ZrTi2Te6 (P-31m) was studied in PBEsol+DMFT, where its electronic specific heat coefficient Cel/T equals 9.630 mJ/(mol K²).

Within PBEsol+DMFT, Sc2Ti6AsP3 (No. 38) is found to have an electronic specific heat coefficient Cel/T of 30.62 mJ/(mol K²).

Within PET-OMAD-S (machine-learned potential), Mg3N2 (No. 194) is found to have a lowest optical phonon frequency at Γ (imaginary shown as negative) of 136.2 cm^-1, an orientation-averaged linear thermal expansion coefficient αL(300 K) of 7.778 ppm/K, a linear thermal expansion coefficient perpendicular to the c axis at 300 K of 8.393 ppm/K, a CTE ∥ c at 300 K of 6.548 ppm/K, a Grüneisen constant γ at 300 K of 1.041 and a Cp (300 K) of 95.25 J/(mol K). Measurements on Mg3N2 (Ia-3) find a linear thermal expansion coefficient of 11.4 10⁻⁶/K (film, 100 nm, 300 to 900 K, X-ray diffraction) and a heat capacity of 104.53 J/(mol K) (298 K).

Cs2NiP2S6 (No. 14) was studied in r²SCAN+rVV10, where its isochoric heat capacity CV at T = 50 K equals 88 J/(mol K), its isochoric heat capacity CV at T = 100 K equals 154 J/(mol K), its isochoric heat capacity CV at T = 200 K equals 213 J/(mol K), its isochoric heat capacity CV at T = 298 K equals 240 J/(mol K), its isochoric heat capacity CV at T = 600 K equals 264 J/(mol K) and its isochoric heat capacity CV at T = 1000 K equals 271 J/(mol K).

AlOF (No. 187) was studied in r²SCAN, harmonic, at constant volume, where its CV(298 K) from r2SCAN harmonic phonons equals 51.0 J/(mol K).

Gd2RhAu (No. 38) was studied in DFT-r2SCAN, where its distance to the convex hull equals 8 meV/atom, its atomisation energy per atom equals 5.06 eV/atom, its D(EF) equals 0.62 per eV per atom, its Sommerfeld parameter γ from the bare DOS at EF equals 5.84 mJ/(mol K²), its mass per unit volume equals 11.1 g cm⁻³ and its DFT+SOC formation energy equals -0.848 eV/atom.

Within DFT-r2SCAN, a-Ni0.5B0.38W0.12 (remark: a learned potential made the glass) is found to have a lattice vibrational entropy at 300 K of 2.75 k_B per atom and a zero-point energy per atom of 58.1 meV/atom.

Within PBEsol+DMFT, CoSe (I4/m) is found to have an electronic specific heat coefficient Cel/T of 6.334 mJ/(mol K²).

Within PBEsol+DMFT, ScTi2B4 (Immm) is found to have an electronic specific heat coefficient Cel/T of 8.953 mJ/(mol K²).

hexagonal close-packed Eu was studied in DFT-r2SCAN, where its distance to the convex hull equals 7 meV/atom, its atomisation energy per atom equals 2.17 eV/atom, its D(EF) equals 1.59 per eV per atom, its Sommerfeld parameter γ from the bare DOS at EF equals 3.76 mJ/(mol K²) and its mass per unit volume equals 5.91 g cm⁻³. In experiments on Eu (Im-3m), the cohesive energy is 1.85 eV per atom (standard sublimation enthalpy) and the Sommerfeld coefficient is 6 mJ/(mol K²). In experiments on Eu (bcc, Im-3m), the density is 5.25 g/cm³.

Within DFT-r2SCAN, Mg2RuPt9 (P4/mmm) is found to have a distance to the convex hull of 16 meV/atom, an atomisation energy per atom of 5.49 eV/atom, a D(EF) of 0.71 per eV per atom, a Sommerfeld parameter γ from the bare DOS at EF of 20.0 mJ/(mol K²), a mass per unit volume of 17.41 g cm⁻³ and a DFT+SOC formation energy of -0.397 eV/atom.

Within DFT-r2SCAN, LaHf2CuP4 (No. 63) is found to have a distance to the convex hull of 0.0 meV/atom, an atomisation energy per atom of 5.51 eV/atom, a D(EF) of 0.15 per eV per atom, a Sommerfeld parameter γ from the bare DOS at EF of 2.72 mJ/(mol K²), a mass per unit volume of 7.24 g cm⁻³ and a DFT+SOC formation energy of -1.242 eV/atom.